Calculated properties

r2SCAN run on Zr5Sb4 (#193) finished: √⟨u_c²⟩ of Zr at 298 K = 0.078 Å, rms displacement of Zr perpendicular to c at 298 K = 0.082 Å, √⟨u_c²⟩ of Sb at 298 K = 0.075 Å, rms displacement of Sb perpendicular to c at 298 K = 0.074 Å
r2SCAN run on Fe3Rh4Al (#123) finished: volumetric mass density = 9.44 g cm⁻³, E_compound − E_competing phases = 3 meV/atom, atomisation energy per atom = 5.39 eV/atom, DOS(E_F) = 0.64 per eV per atom
r2SCAN+rVV10 run on CdSnSbP (#9) finished: arithmetic mean of the phonon frequencies = 155 cm⁻¹, Debye temperature from the mean phonon frequency = 298 K, largest phonon band gap = 85 cm⁻¹, zero-point energy = 28.9 meV/atom, specific heat at constant volume at 298 K = 0.244 J g⁻¹ K⁻¹
r2SCAN with HSE06 band edges run on Y6SeO12 (#148), S(O), at (0.04, 0.18, 0.89), Wyckoff 18f, μ_i from equilibrium with the crystal's decomposition phases (remark: further charges may be stable) finished: formation energy in the +3 charge state with the Fermi level at the valence band maximum = 4.46 eV, formation energy in the +2 charge state with the Fermi level at the valence band maximum = 4.94 eV, formation energy in the +1 charge state with the Fermi level at the valence band maximum = 7.04 eV, formation energy in the 0 charge state with the Fermi level at the valence band maximum = 7.97 eV
HSE06+SOC run on MgHfN2 (R-3m), holes finished: thermopower at 300 K for a doping level of 1e+18 cm⁻³ = 494 μV K⁻¹, thermopower at 300 K for a doping level of 1e+19 cm⁻³ = 307 μV K⁻¹, thermopower at 300 K for a doping level of 1e+20 cm⁻³ = 175 μV K⁻¹, thermopower at 300 K for a doping level of 1e+21 cm⁻³ = 75 μV K⁻¹
HSE06 run on Ca2BiVO6 (#36), Vac(Bi) finished: charge-state transition level (2+/+) referenced to the VBM = 0.44 eV, charge-state transition level (2+/+) under the CBM = 3.76 eV, charge-state transition level (+/0) referenced to the VBM = 1.19 eV, charge-state transition level (+/0) under the CBM = 3.01 eV, charge-state transition level (2−/3−) referenced to the VBM = 1.85 eV, charge-state transition level (2−/3−) under the CBM = 2.35 eV
r2SCAN run on K2CdPb (#63), T = 300 K finished: wavenumber below which modes carry 50% of the heat in a polycrystal with 100 nm grains = 24 cm⁻¹, wavenumber below which modes carry 90% of the heat in a polycrystal with 100 nm grains = 87 cm⁻¹
r2SCAN run on Sc2BiO (P4/nmm) finished: calculated E_g = 0.00 eV
r2SCAN run on (01-15)-oriented ordered Hg0.5Zn0.5S surface (#160) (remark: may be polar) finished: surface energy σ = 0.43 J m-2
r2SCAN run on LuReN3 (#62) finished: volumetric mass density = 12.01 g cm⁻³, E_compound − E_competing phases = 7 meV/atom, atomisation energy per atom = 6.10 eV/atom, DOS(E_F) = 0.26 per eV per atom
HSE06+SOC run on BaSrBi2O6 (#4), hole carriers finished: thermopower at 300 K for a doping level of 1e+18 cm⁻³ = 629 μV K⁻¹, thermopower at 300 K for a doping level of 1e+19 cm⁻³ = 431 μV K⁻¹, thermopower at 300 K for a doping level of 1e+20 cm⁻³ = 233 μV K⁻¹, thermopower at 300 K for a doping level of 1e+21 cm⁻³ = 73 μV K⁻¹
HSE06 run on K2CeSnSe4 (#10) (remark: HSE06 closes the semilocal gap, though in our runs on magnetic salts it nearly always widened so narrow a gap, so its electrons may have settled in another state) finished: maximum absolute local magnetic moment on Ce (atomic-sphere integration) = 0.99 Bohr magnetons
r2SCAN run on Zr9Ga2C6 (#12) finished: formation energy = -0.81 eV/atom
PBEsol run on MgSc2O4 (#227) finished: volume = 11.9 Å³/atom
r2SCAN run on Cd3(BO3)2 (P-1) finished: bulk modulus = 110 GPa
B3LYP run on Ge3Bi10Se2Te21 (#8), middle one of the dopant pairs (remark: doubtful: it includes the strain energy of another functional's geometry) finished: pair interaction energy (negative = attractive) = -0.349 eV
HSE06 run on Na2TaVSe4 (#187) finished: calculated minimum direct energy gap = 0.13 eV
r2SCAN run on Ti4W2Al3C3 (#15) finished: density of states at the Fermi energy = 0.32 per eV per atom
EAM (force field) run on TiPt2Al (#123), -2% isotropic strain within the (001) plane (remark: doubtful: it relaxed to a cell whose proportions differ from the given one's by over 8%) finished: volume = 15.4 Å³/atom
r2SCAN+rVV10 shifted to the HSE06 gap run on K3Y3PuS8 (#166) finished: calculated absorption edge offset above E_g = 0.20 eV, absorption threshold for vertical transitions at α = 10 μm⁻¹ = 4.10 eV, α_dir(589 nm) = 0.00 per μm, ideal solar cell efficiency η (thickness L = 0.5 μm, direct absorption) = 15.6 %
r2SCAN run on beta-Sn, +3% [110] uniaxial strain finished: total EPC strength λ = 0.804, electronic mean free path at T = 300 K = 8.189 nm; vs experimental value: unstrained Sn (I41/amd): electron–phonon coupling constant = 0.72 (inversion of superconducting tunnelling spectra)
LDA (VWN) run on ZrAuIn (F-43m), -2.25% biaxial strain in the (111) plane finished: calculated E_g = 0.39 eV
r2SCAN run on La6In2Ga (#189) finished: V_zz at the In nucleus = 2.87 ×10²¹ V/m², η_Q(In) = 0.00, magnitude of the In quadrupole coupling constant = 53.5 MHz, highest-frequency In NQR line = 8.92 MHz, V_zz at the Ga nucleus = -2.92 ×10²¹ V/m², η_Q(Ga) = 0.00
r2SCAN+rVV10 run on Bi(01-12) (R-3m) deposited on AlGa3N4(010) (Cm) [wurtzite (11-20)] finished: shortest nearest-neighbor distance across the interface = 2.78 Å, interface dipole = -0.505 eV
r2SCAN+rVV10 run on a-SnSiWOx (Sn:Si:W = 52:30:18) (remark: a learned potential made the glass) finished: gravimetric density = 5.032 g cm⁻³, tensile modulus = 75.4 GPa, mean cationic coordination number ⟨CN⟩ = 4.98, average bond distance = 1.904 Å, ΔE_f = -2.13 eV/atom
vdW-DF2 run on PtCuGaZn (F-43m) (remark: doubtful: it includes the strain energy of another functional's geometry) finished: formation energy = -0.12 eV/atom
LDA run on YGe2TaO8 (#119), V(Ge)⁰ (site 2 of 2), relative to the pure elements, supercell of 36 atoms (remark: doubtful: it includes the strain energy of another functional's geometry) finished: ΔE_f = 11.64 eV
r2SCAN run on AgCuF6 (#149), T = 600 K finished: cubic anharmonic force as a percentage of the harmonic force at classical thermal displacements = 29, percent 4-phonon contribution to τ⁻¹ of heat-carrying phonons = 15, wave-like tunneling share of κ_L in percent = 9
HSE06+D3 run on NaH4WNS4 (#82) finished: lowest zone-centre optic mode frequency (negative when imaginary) = -80.45 cm⁻¹
r2SCAN run on Y2NiRh3Ga4 (#115) finished: formation energy = -0.79 eV/atom
r2SCAN run on (100)-oriented Ti6CN2 surface (#136), outermost layer 3 Ti, subsurface CN2 finished: outward shift δz of outer Ti atoms with respect to mid-slab = -0.26 Å
r2SCAN run on a-SnZnSiInOx (Sn:Zn:Si:In = 53:22:15:10) (remark: a learned potential made the glass) finished: static dielectric constant = 12.522